In experiments on AlSb (F-43m), the smallest direct gap is 2.22 eV (300 K). We ran PBEsol+D3(BJ) on AlSb and found that its computed smallest valence-to-conduction band gap at the same k-point is 1.730 eV.
In experiments on GaAs (zincblende, F-43m), the band gap is 1.43 eV. When wurtzite GaAs [P63mc] is calculated with GW (G₀W₀@PBE), the computed smallest valence-to-conduction band gap at the same k-point is 0.972 eV.
As measured, unstrained ZnTe (F-43m) has a band gap of 2.26 eV. When ZnTe (+1.6% (001) biaxial strain, out-of-plane dimension fixed) is calculated with PBE+D3(BJ), the computed smallest valence-to-conduction band gap at the same k-point is 1.116 eV.
When Al$_{2}$YLaO$_{6}$ [I$\bar{4}$2m] is calculated with GW (G₀W₀@PBE), the computed smallest valence-to-conduction band gap at the same k-point is 5.268 eV.
When YScGaN3 [P3m1] (on the lattice of YScInN3) is calculated with LAK, the computed smallest valence-to-conduction band gap at the same k-point is 2.333 eV.
When PdScSb [F$\bar{4}$3m] (in the ScNiSb lattice) is calculated with DFT-HSE06, the computed smallest valence-to-conduction band gap at the same k-point is 1.866 eV.
We ran GW (G₀W₀@PBEsol) on cristobalite-type BAsO$_{4}$ [I$\bar{4}$] (biaxially strained by +1.5% in the (001) plane) and found that its computed smallest valence-to-conduction band gap at the same k-point is 8.128 eV.
When B2AsSb [P-4m2] (at 12 GPa) is calculated with GW (G₀W₀@PBE), the computed smallest valence-to-conduction band gap at the same k-point is 1.282 eV.
Measurements on SiO2 (P42/mnm) find an optical gap of 8.75 eV (single crystal, 290 K, optical absorption threshold). When SiO$_{2}$ [I4$_{1}$/amd] is calculated with HSE06@PBE, the computed smallest valence-to-conduction band gap at the same k-point is 8.566 eV.
We ran HSE06@PBE on otavite (CdCO$_{3}$) and found that its computed smallest valence-to-conduction band gap at the same k-point is 5.493 eV.
When MgAgAs-type SnAuSc is calculated with DFT-PBEsol (remark: doubtful: the gap is so narrow that the bands may be crossed or inverted), the computed smallest valence-to-conduction band gap at the same k-point is 1.384 eV.
When Zn$_{4}$CaSrP$_{4}$(010) [C2/m] (d$_{slab}$ = 6.0 Å) is calculated with PW91, the computed smallest valence-to-conduction band gap at the same k-point is 1.037 eV.
We ran PBE0 on AlSc$_{2}$N$_{3}$ [P$\bar{3}$m1] (biaxially strained by +2% in the (10$\bar{1}$0) plane) and found that its computed smallest valence-to-conduction band gap at the same k-point is 3.697 eV.
We ran HSE06@PBE on GeSnO$_{2}$ [Pmm2] and found that its computed smallest valence-to-conduction band gap at the same k-point is 1.196 eV.
We ran GLLB-SC on Al$_{2}$InAs$_{3}$ [Imm2] (in the GaAl$_{2}$As$_{3}$ lattice) and found that its computed smallest valence-to-conduction band gap at the same k-point is 2.361 eV.
In experiments on unstrained CdS (sphalerite, F-43m), the band gap is 2.42 eV (298 K). When zinc-blende CdS [F-43m] (-1.2% biaxial strain in the (001) plane) is calculated with GW (G₀W₀@PBE), the computed smallest valence-to-conduction band gap at the same k-point is 1.910 eV.
When K$_{2}$S [Fm$\bar{3}$m] is calculated with WC, the computed smallest valence-to-conduction band gap at the same k-point is 2.610 eV.
Experimentally, unstrained ZnS (2H, P63mc) has a band gap of 3.91 eV (2 K, gap at Gamma). We ran HSE06@PBE on hexagonal ZnS (uniaxial strain ∥ [0001]: +1%, transverse dimensions constant) and found that its computed smallest valence-to-conduction band gap at the same k-point is 3.401 eV.
When brucite MgH$_{2}$O$_{2}$ (-0.5% strain applied along the [11$\bar{2}$0] axis) is calculated with PBE+D3(BJ), the computed smallest valence-to-conduction band gap at the same k-point is 4.587 eV.
When unstrained ZnCdSe2 (alloy, F-43m) is measured, the band gap is 2.1 eV (experimental value quoted from Adachi's 2009 compilation). When ZnCdSe$_{2}$ [P3m1] (in the MgZnSe$_{2}$ lattice) is calculated with HSE03, the computed smallest valence-to-conduction band gap at the same k-point is 1.737 eV.
In the lab, ZnO (zinc blende, F-43m) at ambient pressure shows a band gap of 3.27 eV. When zinc-blende ZnO (external pressure of 6 GPa) is calculated with HSE06@PBE, the computed smallest valence-to-conduction band gap at the same k-point is 2.551 eV.
We ran DFT (LDA) on GaSc$_{2}$N$_{3}$ [I4/mmm] and found that its computed smallest valence-to-conduction band gap at the same k-point is 0.369 eV.
When ZrCl$_{4}$ [P2/c] is calculated with PBE0, the computed smallest valence-to-conduction band gap at the same k-point is 5.653 eV.
We ran DFT-HSE06 on PbAg$_{4}$SrO$_{4}$ [C2] (biaxially strained by -1.5% in the (010) plane) and found that its computed smallest valence-to-conduction band gap at the same k-point is 3.026 eV.
When Zn$_{2}$CdSSe$_{2}$ [I$\bar{4}$m2] is calculated with HSE06@PBE, the computed smallest valence-to-conduction band gap at the same k-point is 2.103 eV.
When orthorhombic FeS$_{2}$ (external pressure of 15 GPa) is calculated with PBE0, the computed smallest valence-to-conduction band gap at the same k-point is 3.467 eV.
When Bi$_{2}$Sr$_{2}$Ca [P$\bar{3}$m1] is calculated with DFT (LDA), the computed smallest valence-to-conduction band gap at the same k-point is 0.178 eV.
We ran GW (G₀W₀@PBE) on GaAlAs2 [P-4m2] (on the lattice of GaAlP2) and found that its computed smallest valence-to-conduction band gap at the same k-point is 1.817 eV.
When InPS4 (I-4) is measured, the band gap is 3.44 eV. When InPS4 [I-4] is calculated with GW (G₀W₀@PBE), the computed smallest valence-to-conduction band gap at the same k-point is 3.744 eV.
When Sc$_{3}$C$_{2}$I [P$\bar{3}$m1] is calculated with DFT-r2SCAN, the computed smallest valence-to-conduction band gap at the same k-point is 0.950 eV.
We ran DFT-PBEsol on TaTl$_{3}$Se$_{4}$ [I$\bar{4}$3m] and found that its computed smallest valence-to-conduction band gap at the same k-point is 2.008 eV.
We ran HSE06@PBE on Cd$_{2}$HgS$_{3}$ [P3m1] (in the HgZn$_{2}$S$_{3}$ lattice) and found that its computed smallest valence-to-conduction band gap at the same k-point is 1.648 eV.